Crystal	Space group	System	Functional	Result	experiment
PuRb2Br4Cl2	C2/m	-	r2SCAN+rVV10	effective mass of electrons 37.00 m_e	-
Al4AsSb3	R3m	-	BLYP	effective mass of electrons 0.07 m_e	-
SbNO2F6	Cmmm	at 8 GPa	HSE06+D3	cell length a 6.591 Å; unit-cell edge length c 5.400 Å; D_calc 4.189 g/cm³; average nearest-neighbor distance 1.651 Å; shortest bond length from Sb to its first coordination sphere 1.869 Å; longest Sb bond length in the first coordination shell 1.886 Å	SbNO2F6 (Cmmm): a = 6.812, b = 7.352, c = 5.566 Å (150 K, X-ray diffraction, on the paper's own axes)
Ag3TiF9	Cc	-	r2SCAN	effective mass of electrons along the crystallographic c axis 3.7 m_e; b-axis electron effective mass 8.0 m_e	-
Y3Ge5 on H-terminated diamond(111)	-	-	r2SCAN	interfacial energy 0.53 J m⁻²	-
CoPd2F9	C2	-	HSE06	computed lowest direct bandgap 0.88 eV	-
rock salt SrS(210) slab	-	a half layer of SrS termination above SrS	r2SCAN+rVV10	filled surface-state position with respect to the VB maximum 0.32 eV; isotropic surface stress f (tensile positive) 0.6 N/m	-
W7Ti(112) slab	P4/mmm	-	r2SCAN	electron work function 4.81 eV	-